Calculated properties

Formula & Space group & Method & HSE06 band gap [eV] & expt. \\
\hline
VSiF6 & P-31c & HSE06 & 5.25 & - \\
Ba2MnUO6 (barium manganese uranium oxide) & Fm-3m & HSE06 & 2.31 & - \\
tetragonal SrTiO3 & - & HSE06 & 3.39 & band gap = 3.26 eV (perovskite, single crystal, 3 K, optical absorption) \\
Li4ZnIrO6 (lithium zinc iridium oxide) & C2 & HSE06 & 1.77 & - \\
Sr2CoFeO6 & I4/mmm & HSE06 & 0.00 & - \\
Eu2IBrF2 & P4mm & HSE06 & 3.23 & - \\
Li2MnReO6 & R3 & HSE06 & 0.92 & - \\
LaLuS3 (lanthanum lutetium sulfide) & Cmcm & HSE06 & 1.54 & - \\
AlCr(BO3)2 & R-3 & HSE06 & 4.97 & - \\
Li5Fe3Ga2O10 (lithium iron gallium oxide) & Pm & HSE06 & 4.74 & - \\
CoTiO3 (cobalt titanium oxide) & R3c & HSE06 & 3.41 & CoTiO3 (R-3): band gap = 2.28 eV \\
Mn12F23 (manganese fluoride) & Imm2 & HSE06 & 1.61 & - \\
NiWO4 (nickel tungsten oxide) & P2/c & HSE06 & 3.82 & band gap = 2.97 eV (wolframite) \\
WI2F6 & Fmmm & HSE06 & 0.00 & - \\
CsV2F6 (cesium vanadium fluoride) & Imma & HSE06 & 0.07 & - \\
KCo3CrS5 (potassium cobalt chromium sulfide) & R3m & HSE06 & 2.05 & - \\
Bi4O5Se & P-1 & HSE06 & 1.40 & - \\
CsMoCl3 & Cmcm & HSE06 & 2.05 & - \\
CrTiO3 (chromium titanium oxide) & Cc & HSE06 & 1.80 & - \\
Mg2CrRuO6 & R3 & HSE06 & 1.91 & - \\
Na3GdMn2O6 & P-1 & HSE06 & 3.68 & - \\
Rb2MnCl5 (rubidium manganese chloride) & P4/mmm & HSE06 & 2.25 & - \\
AgCuSb2S4 & Pmn21 & HSE06 & 1.70 & - \\
Mn7ThO12 (manganese thorium oxide) & Im-3 & HSE06 & 0.00 & - \\